Simulation summary

AlFeMnW in No. 216; optB88-vdW; frequency of the lowest Γ-point optical mode (negative values denote imaginary frequencies): 175.2 cm-1
BNaS4Si in No. 82; DFT (PBEsol); frequency of the lowest Γ-point optical mode (negative values denote imaginary frequencies): 92.06 cm-1; direction-averaged optical dielectric constant: 5.090; lattice thermal conductivity at 300 K, averaged over x, y and z: 2.301 W m⁻¹ K⁻¹; phonon thermal conductivity perpendicular to the c-axis at 300 K: 2.592 W m⁻¹ K⁻¹; c-axis component of the lattice thermal conductivity tensor at 300 K: 1.721 W m⁻¹ K⁻¹; Tr(κL)/3 at 300 K with zero isotopic mass variance: 2.305 W m⁻¹ K⁻¹
LaNiP2Rh in No. 119; HSE06 hybrid DFT; frequency of the lowest Γ-point optical mode (negative values denote imaginary frequencies): 88.47 cm-1
Pd2Tl3 in No. 164, (10-10) biaxial strain, ε = -1.6%; DFT (PBEsol); frequency of the lowest Γ-point optical mode (negative values denote imaginary frequencies): 57.38 cm-1
AlCo2Si in No. 225, (110) biaxial strain, ε = -0.8%; r2SCAN meta-GGA; frequency of the lowest Γ-point optical mode (negative values denote imaginary frequencies): 252.0 cm-1
NiPtSn2 in No. 164, lattice parameters set to NiPtBi2 values; r2SCAN meta-GGA; frequency of the lowest Γ-point optical mode (negative values denote imaginary frequencies): 79.44 cm-1
H2HfSe in No. 31, -2% [100] uniaxial strain; DFT (PBEsol); frequency of the lowest Γ-point optical mode (negative values denote imaginary frequencies): 109.3 cm-1
MgCd2S3 in P-3m1; AM05; frequency of the lowest Γ-point optical mode (negative values denote imaginary frequencies): 77.20 cm-1; direction-averaged optical dielectric constant: 7.762; directionally averaged long-wavelength refractive index: 2.786; birefringence (ne − no): -0.021
Cd2ZnSe3 in Imm2; r2SCAN meta-GGA; frequency of the lowest Γ-point optical mode (negative values denote imaginary frequencies): 43.02 cm-1; lattice thermal conductivity at 300 K, averaged over x, y and z: 5.892 W m⁻¹ K⁻¹; Tr(κL)/3 at 300 K with zero isotopic mass variance: 6.010 W m⁻¹ K⁻¹; vs expt.: Cd2ZnSe3 (alloy, P63mc): thermal conductivity = 2.449 W/(m K) (295 K, photopyroelectric diffusivity and effusivity)
MoN3Y in No. 26; HSE06 hybrid DFT; frequency of the lowest Γ-point optical mode (negative values denote imaginary frequencies): 101.6 cm-1
Au2NbV in No. 123, (110) biaxial strain, ε = +0.75%; PET-OMat-S (machine-learned potential); frequency of the lowest Γ-point optical mode (negative values denote imaginary frequencies): 63.23 cm-1
Hf3Ir6Mg2Mn in No. 71; DFT (PBEsol); frequency of the lowest Γ-point optical mode (negative values denote imaginary frequencies): 72.33 cm-1
Hg3Se2Te2Zn in No. 38; r2SCAN meta-GGA; frequency of the lowest Γ-point optical mode (negative values denote imaginary frequencies): 12.90 cm-1
CuAu-ordered CuAlSe2 in P-4m2, +0.8% uniaxial strain along [110]; HSE06+D3; frequency of the lowest Γ-point optical mode (negative values denote imaginary frequencies): 62.89 cm-1
Ga2Ru in No. 70, (100) biaxial strain, ε = +1%; r2SCAN meta-GGA; frequency of the lowest Γ-point optical mode (negative values denote imaginary frequencies): 82.01 cm-1; lattice thermal conductivity at 300 K, averaged over x, y and z: 6.869 W m⁻¹ K⁻¹; Tr(κL)/3 at 300 K with zero isotopic mass variance: 7.063 W m⁻¹ K⁻¹; vs expt.: unstrained Ga2Ru (Fddd): thermal conductivity = 7 W/(m K) (polycrystal, 95% dense, 295 K, laser flash)
GaSe4Zr2 in No. 10; MACE-MPA-0 (machine-learned potential); frequency of the lowest Γ-point optical mode (negative values denote imaginary frequencies): -40.25 cm-1
MoNb6 in No. 12; r2SCAN meta-GGA; frequency of the lowest Γ-point optical mode (negative values denote imaginary frequencies): 95.78 cm-1
AuErY2Zn2 in No. 164; PET-OMat-S (machine-learned potential); frequency of the lowest Γ-point optical mode (negative values denote imaginary frequencies): 50.33 cm-1
Mn2N in No. 194, (0001) biaxial strain, ε = +2.4%; MACE-MPA-0 (machine-learned potential); frequency of the lowest Γ-point optical mode (negative values denote imaginary frequencies): 102.0 cm-1
AlNi2Sr in No. 166; HSE12; frequency of the lowest Γ-point optical mode (negative values denote imaginary frequencies): 76.80 cm-1
NiRu2Y3 in No. 123; r2SCAN meta-GGA; frequency of the lowest Γ-point optical mode (negative values denote imaginary frequencies): 65.89 cm-1
Mo3S5Te in No. 8; MACE-MPA-0+D3(BJ) (machine-learned potential); frequency of the lowest Γ-point optical mode (negative values denote imaginary frequencies): 92.42 cm-1
HfPtSSe3 in No. 156, pressurized to 1.5 GPa; rVV10; frequency of the lowest Γ-point optical mode (negative values denote imaginary frequencies): 29.13 cm-1
HgMg2Sn in No. 225; vdW-DF2; frequency of the lowest Γ-point optical mode (negative values denote imaginary frequencies): 56.45 cm-1